Calculated properties

| compound | space group | measured | theory | remark | result |
|---|---|---|---|---|---|
| Ca2PtGe3 | Fmmm, no. 69 | - | r2SCAN | - | E_hull 11 meV per atom; cohesive energy per atom 4.39 eV/atom; DOS at the Fermi level 0.34 per eV per atom; unrenormalized Sommerfeld coefficient γ0 4.74 mJ/(mol K²); ρ 6.19 g/cm^3; formation energy E_f calculated with spin–orbit coupling (SOC) -0.796 eV/atom |
| Zr2TaRu5Si2 | P4/mbm, no. 127 | - | r2SCAN | - | E_hull 0.0 meV per atom; cohesive energy per atom 6.77 eV/atom; DOS at the Fermi level 0.42 per eV per atom; unrenormalized Sommerfeld coefficient γ0 9.9 mJ/(mol K²); ρ 9.96 g/cm^3; formation energy E_f calculated with spin–orbit coupling (SOC) -0.756 eV/atom |
| ThPdIn | P-62m, no. 189 | - | r2SCAN | - | E_hull 0.0 meV per atom; cohesive energy per atom 4.96 eV/atom; DOS at the Fermi level 0.48 per eV per atom; unrenormalized Sommerfeld coefficient γ0 3.39 mJ/(mol K²); ρ 10.76 g/cm^3; formation energy E_f calculated with spin–orbit coupling (SOC) -0.822 eV/atom |
| YScMo2 | P4mm, no. 99 | - | r2SCAN | - | E_hull 113 meV per atom; cohesive energy per atom 4.74 eV/atom; DOS at the Fermi level 0.87 per eV per atom; unrenormalized Sommerfeld coefficient γ0 8.20 mJ/(mol K²); ρ 6.38 g/cm^3 |
| VFe3Co | P21/m | - | r2SCAN | - | E_hull 35 meV per atom; cohesive energy per atom 4.81 eV/atom; DOS at the Fermi level 0.48 per eV per atom; unrenormalized Sommerfeld coefficient γ0 5.65 mJ/(mol K²); ρ 7.74 g/cm^3 |
| TaMnFeGa | F-43m | - | r2SCAN | - | E_hull 107 meV per atom; cohesive energy per atom 4.79 eV/atom; DOS at the Fermi level 0.30 per eV per atom; unrenormalized Sommerfeld coefficient γ0 2.80 mJ/(mol K²); ρ 10.58 g/cm^3; formation energy E_f calculated with spin–orbit coupling (SOC) -0.116 eV/atom |
| YCo3 | Pmmn, no. 59 | - | r2SCAN | - | E_hull 58 meV per atom; cohesive energy per atom 4.65 eV/atom; DOS at the Fermi level 0.50 per eV per atom; unrenormalized Sommerfeld coefficient γ0 4.76 mJ/(mol K²); ρ 6.73 g/cm^3 |
| SrPtAu2In | Imm2 | - | r2SCAN | - | E_hull 98 meV per atom; cohesive energy per atom 3.97 eV/atom; DOS at the Fermi level 0.40 per eV per atom; unrenormalized Sommerfeld coefficient γ0 4.70 mJ/(mol K²); ρ 11.55 g/cm^3; formation energy E_f calculated with spin–orbit coupling (SOC) -0.612 eV/atom |
| Zr2Au3Zn5 | Cmc21, no. 36 | - | r2SCAN | - | E_hull 28 meV per atom; cohesive energy per atom 3.27 eV/atom; DOS at the Fermi level 0.41 per eV per atom; unrenormalized Sommerfeld coefficient γ0 9.8 mJ/(mol K²); ρ 10.69 g/cm^3; formation energy E_f calculated with spin–orbit coupling (SOC) -0.391 eV/atom |
| HfMn2 | P63/mmc, no. 194 | formation enthalpy = -60.9 kJ/mol (powder, high-temperature direct synthesis calorimetry) | r2SCAN | - | E_hull 0.0 meV per atom; cohesive energy per atom 4.46 eV/atom; DOS at the Fermi level 0.49 per eV per atom; unrenormalized Sommerfeld coefficient γ0 3.48 mJ/(mol K²); ρ 10.08 g/cm^3; formation energy E_f calculated with spin–orbit coupling (SOC) -0.195 eV/atom |
| Sc3Cu2Cd | P4/mmm | - | r2SCAN | - | E_hull 2 meV per atom; cohesive energy per atom 3.78 eV/atom; DOS at the Fermi level 0.64 per eV per atom; unrenormalized Sommerfeld coefficient γ0 9.06 mJ/(mol K²); ρ 5.58 g/cm^3 |
| FeRh2Pt5 | Fmmm, no. 69 | - | r2SCAN | - | E_hull 38 meV per atom; cohesive energy per atom 5.63 eV/atom; DOS at the Fermi level 0.99 per eV per atom; unrenormalized Sommerfeld coefficient γ0 18.64 mJ/(mol K²); ρ 17.47 g/cm^3; formation energy E_f calculated with spin–orbit coupling (SOC) -0.126 eV/atom |
| MnAu5Al | P4/mmm, no. 123 | - | r2SCAN | - | E_hull 21 meV per atom; cohesive energy per atom 3.67 eV/atom; DOS at the Fermi level 0.31 per eV per atom; unrenormalized Sommerfeld coefficient γ0 5.11 mJ/(mol K²); ρ 14.35 g/cm^3; formation energy E_f calculated with spin–orbit coupling (SOC) -0.263 eV/atom |
| Ho5Ir2 | C2/c, no. 15 | - | r2SCAN | 4f levels left out | E_hull 0.0 meV per atom; DOS at the Fermi level 0.85 per eV per atom; unrenormalized Sommerfeld coefficient γ0 14.07 mJ/(mol K²); ρ 11.29 g/cm^3; formation energy E_f calculated with spin–orbit coupling (SOC) -0.774 eV/atom |
| Mo3Cr3Ga2 | Pmm2, no. 25 | - | r2SCAN | - | E_hull 115 meV per atom; cohesive energy per atom 4.14 eV/atom; DOS at the Fermi level 0.47 per eV per atom; unrenormalized Sommerfeld coefficient γ0 8.80 mJ/(mol K²); ρ 8.56 g/cm^3 |
| Sc3RhB7 | Cmcm | - | r2SCAN | - | E_hull 54 meV per atom; cohesive energy per atom 6.32 eV/atom; DOS at the Fermi level 0.27 per eV per atom; unrenormalized Sommerfeld coefficient γ0 6.9 mJ/(mol K²); ρ 4.66 g/cm^3 |